compound & symmetry & functional & electronic band gap at the r2SCAN+SOC level [eV] & expt. \\
\hline
trigonal LiTl$_2$RhBr$_6$ & P-3m1, No. 164 & r2SCAN + spin-orbit coupling & 1.49 & - \\
orthorhombic Sr$_4$N$_2$Se & Cmcm, No. 63 & r2SCAN + spin-orbit coupling & 0.74 & - \\
monoclinic AsSeCl & P2$_1$/c, No. 14 & r2SCAN + spin-orbit coupling & 1.45 & - \\
ZnCl2 & Pna21 & r2SCAN + spin-orbit coupling & 4.65 & - \\
tetragonal CsICl$_3$ & I4/mmm, No. 139 & r2SCAN + spin-orbit coupling & 1.52 & - \\
orthorhombic CsBBr$_3$ & Pnnm, No. 58 & r2SCAN + spin-orbit coupling & 4.55 & - \\
cubic LiVRhGa & F-43m, No. 216 & r2SCAN + spin-orbit coupling & 0.35 & - \\
RbK2InI4 & P2/m & r2SCAN + spin-orbit coupling & 3.19 & - \\
rhombohedral MgGeBr$_4$ & R-3m, No. 166 & r2SCAN + spin-orbit coupling & 2.70 & - \\
rhombohedral BaPb(BO$_3$)$_2$ & R-3, No. 148 & r2SCAN + spin-orbit coupling & 2.53 & - \\
cubic Cs$_2$LiBiF$_6$ & Fm-3m, No. 225 & r2SCAN + spin-orbit coupling & 4.10 & - \\
Cs2Sc2TeSe3 & P3m1 & r2SCAN + spin-orbit coupling & 0.67 & - \\
tetragonal Ba$_4$PbF$_{10}$ & I4/mmm, No. 139 & r2SCAN + spin-orbit coupling & 4.45 & - \\
Sr2Cu2ZnO2Se2 & I4/mmm & r2SCAN + spin-orbit coupling & 1.10 & band gap 2.16 eV (powder, diffuse reflectance) \\